DFT results

Mn5Ti(PO4)6 [P1] | HSE06 hybrid DFT | calculated electronic band gap 1.92 eV
LiMoS2 [P-1] | HSE06 hybrid DFT | calculated electronic band gap 1.62 eV
C6H4F4Br2N2 [P-1] | r2SCAN+D3(BJ)-ATM | calculated electronic band gap 3.46 eV
BaPu2Cl8 [Cm] | r2SCAN+U | calculated electronic band gap 1.70 eV
AlGe2Sb [I-42d] | HSE06 hybrid DFT | calculated electronic band gap 0.79 eV
Li2MnZr6Cl15 [I4/mmm] | HSE06 hybrid DFT | calculated electronic band gap 1.94 eV
Zn3In2Se6 [P3m1] | HSE06 hybrid DFT | calculated electronic band gap 0.40 eV
Ca11Bi10 [I4/mmm] | r2SCAN+rVV10 | calculated electronic band gap 0.00 eV
Ti3WO8 [Immm] | HSE12 | calculated electronic band gap 0.00 eV
CdI2-type HfS2 | r2SCAN+rVV10 | calculated electronic band gap 1.32 eV [experiment: band gap = 1.99 eV (1T, CdI2-type, 300 K, optical absorption)]
Ba2IrS [P21/m] | HSE06 hybrid DFT | calculated electronic band gap 0.00 eV
CsNa2AsO4 [I-42m] | HSE06 hybrid DFT | calculated electronic band gap 5.18 eV
HfZrO4 [Pm] | HSE06 hybrid DFT | calculated electronic band gap 5.29 eV
NaLiSnF6 [P312] | HSE06 hybrid DFT | calculated electronic band gap 7.64 eV
Ru2MoNiAl4 [P4mm] | HSEsol | calculated electronic band gap 0.00 eV
Na4Ag2PSb [Amm2] | HSE06 hybrid DFT | calculated electronic band gap 1.17 eV